DFT results

With HSE06, we obtain for Mg on In's site in InNbO4 (P2/c) a (1+/1-) CTL above the VBM of 1.04 eV and a (1+/1-) CTL below the CBM of 3.84 eV. Calculations on Mo on Cd2SeTe(001) with r2SCAN yield an energy per unit interface area of 1.52 J m⁻². With r2SCAN+rVV10, we obtain for the Fm-3m LaS(100)/Pnma ZrGe(110) interface a work per unit area to separate the interface into two free surfaces of 1.33 J m⁻², a minimum interfacial distance of 2.67 Å and a contact potential difference Φ(LaS) − Φ(ZrGe) of -1.65 eV. Calculations on CaO4 (P2/m) with r2SCAN+rVV10 yield an average Bader charge of Ca of 1.59 e and an average Bader charge of O of -0.40 e. Calculations on Cr2Si2Th (I4/mmm) with r2SCAN yield a C_abs/V of a small sphere in water (400–700 nm) of 11 μm²/μm³ and a C_abs/V of a small sphere in water (700–1350 nm) of 3.4 μm²/μm³. Calculations on C12H10Co2O11S2 (C2/c) with r2SCAN+rVV10 yield a bulk modulus B of 41 GPa. With r2SCAN, we obtain for Ir4Si10Y5 (P4/mbm) a d_NN(Ir–Si) of 2.38 Å, a distance between nearest silicon atoms of 2.38 Å and a d_NN(Y–Si) of 2.88 Å. Calculations on InP2RbS7 (C2) with r2SCAN+rVV10 shifted to the HSE06 gap yield an index of refraction at 589 nm for light polarized perpendicular to the ab-plane of 2.27, a real part of the refractive index for E ∥ b at 589 nm of 2.34 and a n (E ∥ a, λ = 589 nm) of 2.38. Calculations on LiS6Sb2U (P21/c) with r2SCAN+rVV10 yield an EFG tensor eigenvalue V_zz for Li of -0.064 ×10²¹ V/m², an EFG asymmetry parameter η at the Li site of 0.69, a modulus of the lithium nuclear quadrupole coupling e²Qq/h of 0.062 MHz, a highest-frequency Li NQR line of 0.034 MHz, an EFG tensor eigenvalue V_zz for Sb of -14.5 ×10²¹ V/m² and an EFG asymmetry parameter η at the Sb site of 0.17. With r2SCAN, we obtain for Ir3Si2Sr3 (Pnma) a density of electronic states at ε_F of 0.43 per eV per atom. With HSE06+D3, we obtain for SSeW (P-6m2) a lowest optical-branch frequency at the BZ center (negative for an imaginary mode) of 21.53 cm⁻¹. With r2SCAN+rVV10, we obtain for β-Ag2HgI4 a B/G ratio of 3.66, a v_l of 2.12 km/s, a transverse sound velocity of 0.95 km/s, an average elastic wave velocity v_m of 1.07 km/s, a Debye temperature of 96 K and a minimal lattice thermal conductivity (k_min) of 0.20 W/(m K). In the lab, it shows a Debye temperature of 82 K (from elastic constants, longitudinal and transverse sound velocities). Calculations on ThV2O6(SeO3) (Pbcm) with r2SCAN yield a mean atoms-in-molecules (AIM) basin volume for Th of 16.9 Å³, a mean atoms-in-molecules (AIM) basin volume for V of 7.1 Å³, a mean atoms-in-molecules (AIM) basin volume for Se of 12.9 Å³ and a mean atoms-in-molecules (AIM) basin volume for O of 14.9 Å³. With PET-OMAD-S (machine-learned potential), we obtain for BeGe2MgP4 (I-4) (+1% biaxial strain in the (110) plane) a lowest optical-branch frequency at the BZ center (negative for an imaginary mode) of 111.0 cm⁻¹. With r2SCAN, we obtain for CaCdO4Si (Pnma) a splitting of the top two valence bands of 0.00 eV. With r2SCAN, we obtain for Al9Mg2Sr3 (Immm) a distance between nearest aluminum atoms of 2.71 Å, a d_NN(Mg–Al) of 2.84 Å and a d_NN(Sr–Al) of 3.29 Å. With r2SCAN, we obtain for OsAgO4 (I-4) (remark: doubtful: it relaxed to a cell whose proportions differ from the given one's by over 8%) a density of states within about 0.2 eV of the Fermi energy of 0.459 states/eV per atom, an electron spin polarization in an energy window around E_F of 89.04 %, a C11 of 21.90 GPa, a C12 of 8.12 GPa, a C13 of 7.70 GPa and a C33 of 12.97 GPa. Calculations on Np4PuS10 (I4/m) with r2SCAN yield a hole effective density of states (Nv) at room temperature of 1.7e+19 cm^-3, a VB1–VB2 splitting in the spin channel of the VBM of 0.35 eV and an absolute energy difference between the majority- and minority-spin VBMs of 0.45 eV. With r2SCAN, we obtain for Ba4InIrO8 (Cmmm) a G-modulus of 48.5 GPa, an elastic modulus (E) of 126 GPa, a negative ratio of transverse to axial strain of 0.30, a mass per unit volume of 7.13 g/cc, a hydrostatic bulk modulus of 104 GPa and an elastic anisotropy index Aᵁ of 0.27. Calculations on Ag15Cd8CuGe8Se32 (P1) with HSEsol yield a theoretical band-gap energy of 0.79 eV. With r2SCAN, we obtain for FeZn3 (Pm-3m) a d_NN(Fe–Zn) of 2.64 Å. Calculations on Mg3TeSe2 (Cc) (at 300 K) with r2SCAN+rVV10 yield a third-order force as a percentage of the second-order force for classical thermal displacements of 22, a percentage of the inverse lifetime of heat-carrying phonons due to four-phonon collisions of 14 and a coherences' conductivity κ_C as a percentage of total lattice thermal conductivity of 1. Calculations on P31c Ge3N4(10-10) with a Fm-3m Al(110) overlayer, fit 2 with r2SCAN+rVV10 with HSE06 band edges (remark: this method failed a lab check: a barrier's change between two metals on one substrate) yield a Schottky barrier Φ_n of 1.57 eV and a Schottky barrier Φ_p of 2.25 eV. Calculations on ScZrPd2Sn2 (R3m) with r2SCAN yield a N_3d(E_F) of Sc in states/(eV·Sc atom) of 0.78, a N_4d(E_F) of Zr in states/(eV·Zr atom) of 0.74, a N_4d(E_F) of Pd in states/(eV·Pd atom) of 0.12, a N_5s(E_F) of Sn in states/(eV·Sn atom) of 0.010 and a N_5p(E_F) of Sn in states/(eV·Sn atom) of 0.44.